crystal, symmetry, case, theory, remark, refraction index, double refraction, expt.
BiScO₃, "R3c, No. 161", -, "r2SCAN, of the electrons alone, at long wavelengths", -, 2.332, 0.069, -
Sr2YNbO6, P21/c, on the r2SCAN+D4 structure, DFT-r2SCAN, "of the electrons alone, at long wavelengths", 2.06, 0.0106, -
Na2WO4, Fd-3m, -, DFT-HSE06, "of the electrons alone, at long wavelengths", 1.62, 0.000, "refractive index = 1.679 (powder, at 589 nm, grain immersion)"